DFT results

barium tin ruthenium oxide (Ba3SnRuO7) (Cmcm) / PBEsol+DMFT at 600 K / magnetic ions' share of the states at the poorer edge of the gap by DMFT, taken as 0 if there is no gap or a wide band sets it: 76 %
Y6MnAl2 (P-62m) / DFT-r2SCAN / mean Bader charge (Y): 1.19 e / mean Bader charge (Mn): -2.66 e / mean Bader charge (Al): -2.22 e
C2H14Cl2CuN10O14 (P-1) / r²SCAN+rVV10 / magnetisation: 0.029 T
yttrium bismuth antimonide (Y2BiSb) (I41/amd) / r²SCAN+rVV10 / formation energy: -1.27 eV/atom
barium copper zirconium sulfide (Ba2CuZrS5) (Cmc21) / r²SCAN+rVV10 / states at the Fermi level: 0.40 per eV per atom
Sn2AsTe (P-3m1) / r²SCAN+SOC / density of states within about 0.4 eV of the Fermi level: 0.437 states/eV per atom
actinium aluminum silicide (Ac2Al3Si) (Pmm2) / DFT-r2SCAN / absorption of a small sphere in water (400 to 700 nm): 14 μm²/μm³ / absorption of a small sphere in water (700 to 1350 nm): 4.0 μm²/μm³
CaB2O4 (Pa-3) / DFT-r2SCAN / volume: 8.7 Å³/atom; vs observed: CaB2O4 (Pccn): volume 10.35 Å³/atom (diffraction)
KLiBeH4 (P21/m) / DFT-r2SCAN / energy above hull: 10 meV/atom / cohesive energy: 2.58 eV/atom / density: 1.25 g/cm³
K3AcU2Te6 (C2/m) / r²SCAN+rVV10 / energy above hull: 5 meV/atom / cohesive energy: 4.22 eV/atom / density: 5.72 g/cm³ / formation energy with spin-orbit coupling: -1.384 eV/atom
monoclinic HfO2 (P21/c), N on O's site next to Si on Hf's site / DFT-HSE06 (remark: N_O–Si_Hf(+5) can rearrange into a lower defect; N_O–Si_Hf(+4) has rearranged away from the named sites) / transition level above valence band (+5/+4): 0.16 eV / transition level below conduction band (+5/+4): 5.53 eV
Zr-Ta-Zn compound ZrTaZn (Imma) / PET-OMAD-S (machine-learned potential) / lowest optical phonon at the zone centre (negative if imaginary): 75.65 cm⁻¹
Zr4NS (I41md) / DFT-r2SCAN / mean interband ε2 from 800 to 2500 nm: 26
CsRbTeSe (P3m1) / r²SCAN+rVV10 / electron mass (in the ab plane): 1.6 m_e / electron mass (along c): 0.13 m_e
P42/nmc ZrO2(101) on P-3m1 CaZn2As2(0001) / r²SCAN+rVV10 with HSE06 band edges / valence offset (film less substrate): -4.24 eV / conduction offset (film less substrate): 0.244 eV
Rb2Ra2S2O (Cm) / PET-MAD-S 1.6 (machine-learned potential) / bulk modulus: 20 GPa
scandium iron germanide (ScFe2Ge2) (I4/mmm) / r²SCAN + SOC / orbital moments (spins along c, Sc): 0.000 μB
NaCrP2S6 (P21/c) / DFT-r2SCAN / mean Bader basin volume (Na): 10.5 Å³ / mean Bader basin volume (Cr): 9.9 Å³ / mean Bader basin volume (P): 10.9 Å³ / mean Bader basin volume (S): 30.6 Å³
copper scandium hafnium selenide (CuScHfSe4) (Imma) / HSE06 + SOC / undoped Seebeck coefficient (a, 300 K): -44 μV/K / undoped Seebeck coefficient (a, 600 K): -45 μV/K / undoped Seebeck coefficient (a, 900 K): -43 μV/K / undoped Seebeck coefficient (b, 300 K): -289 μV/K / undoped Seebeck coefficient (b, 600 K): -134 μV/K / undoped Seebeck coefficient (b, 900 K): -81 μV/K
hafnium titanium carbide (Hf2TiC3) (Immm), double counting: fixed, bands: r2scan, kelvin: 600 / r²SCAN+DMFT at 600 K with a fixed double counting / magnetic ions' share of the states at the poorer edge of the gap by DMFT, taken as 0 if there is no gap or a wide band sets it: 0.00 %
nickel carbide (Ni8C) (C2/m) / DFT-PBEsol / volume: 10.1 Å³/atom
KY3F10-type KYb3F10, 300 K / DFT-r2SCAN / frequency below which heat is carried in 100 nm grains (50%): 56 cm-1 / frequency below which heat is carried in 100 nm grains (90%): 144 cm-1
Y2SnSb (Cmcm) / r²SCAN+rVV10 / interband ε2 (0.5 eV): 17 / interband ε2 (0.75 eV): 16 / interband ε2 (1 eV): 14 / interband ε2 (1.25 eV): 16 / interband ε2 (1.5 eV): 15 / interband ε2 (2 eV): 14
MgZr2Rh4Zn (R-3m) / DFT-r2SCAN / permittivity at 633 nm (ε1): -1.9 / permittivity at 633 nm (ε2): 11
chalcopyrite AgGaSe2, Ir_Ag, substituted fraction x = 1/8 / r²SCAN+rVV10 (remark: doubtful: the moment doesn't fit the electron count, so bands are partly filled on this k-mesh) / net spin moment of the cell: 1.292 μB / largest spin moment on one atom: 0.706 μB
3C-Ag(111)/tetragonal Nb5Ge3(110) interface, coincidence cell 2 / r²SCAN+rVV10 / work of separation: 2.60 J/m² / shortest distance across: 2.76 Å / contact potential: 0.542 eV
Mg-Ag-Ga compound Mg6AgGa2 (P-62m) / MS2 (remark: doubtful: it includes the strain energy of another functional's geometry) / formation energy: -0.14 eV/atom
chromium manganese silicide (CrMn2Si) (P4/mmm), (110)-oriented surface, film thickness 7.9 Å / TASK (remark: doubtful) / work function: 4.09 eV
AlNbO4 (Cmmm), +2% biaxial strain in the (100) plane / DFT-HSE06 / lattice constant a: 6.332 Å / lattice constant b: 6.620 Å / lattice constant c: 3.036 Å / density: 4.799 g/cm³ / mean distance to the nearest neighbour: 1.963 Å / shortest distance from Al to its first shell of neighbours: 1.941 Å
potassium scandium tin sulfide (K2Sc2SnS6) (C2/m), 600 K / r²SCAN+rVV10 / frequency below which heat is carried in 100 nm grains (50%): 59 cm-1 / frequency below which heat is carried in 100 nm grains (90%): 246 cm-1
BaInSn3 (Cmcm) / DFT-r2SCAN / states at Fermi level with spin-orbit coupling: 0.38 per eV per atom
Rb3NbPoSe3 (R3m) / DFT-HSE06 / calculated band gap: 2.44 eV